DFT results

tetragonal Y6Ga2CN (P4/mmm, tetragonal), 1 + 1 superlattice; DFT-PBEsol; average volume per atom 21.4 Å^3/atom
ScMgAu2Si2 (P-6m2); DFT-r2SCAN; average volume per atom 17.5 Å^3/atom
orthorhombic CdAs2 (Pna2_1, orthorhombic); rSCAN; average volume per atom 27.5 Å^3/atom
tetragonal LuCoGa5 (P4/mmm, tetragonal); DFT-PBEsol; average volume per atom 16.2 Å^3/atom
hexagonal Ti4PdInC2 (P-6m2, hexagonal); DFT (LDA); average volume per atom 13.4 Å^3/atom
tetragonal LaZn3Al (I4mm, tetragonal), -1.6% uniaxial strain along [110]; DFT-PBEsol; average volume per atom 19.1 Å^3/atom
rhombohedral Hf6AlN (R-3, rhombohedral); DFT-r2SCAN; average volume per atom 19.1 Å^3/atom
orthorhombic Ti2NbPt (Ama2, orthorhombic); DFT-r2SCAN; average volume per atom 16.3 Å^3/atom
rock-salt CaS (Fm-3m, cubic); r2SCAN+rVV10; average volume per atom 22.8 Å^3/atom; vs observed: volume = 23.03 Å³/atom (diffraction)
hexagonal ScSe (P-6m2, hexagonal); DFT-r2SCAN; average volume per atom 20.7 Å^3/atom; vs observed: ScSe (Fm-3m): volume = 20.09 Å³/atom (diffraction)
CuZn2AlS4 (I-42m); r2SCAN+rVV10; average volume per atom 18.8 Å^3/atom
orthorhombic Ba2ScAlSe5 (Cmc2_1, orthorhombic); r2SCAN+rVV10; average volume per atom 27.9 Å^3/atom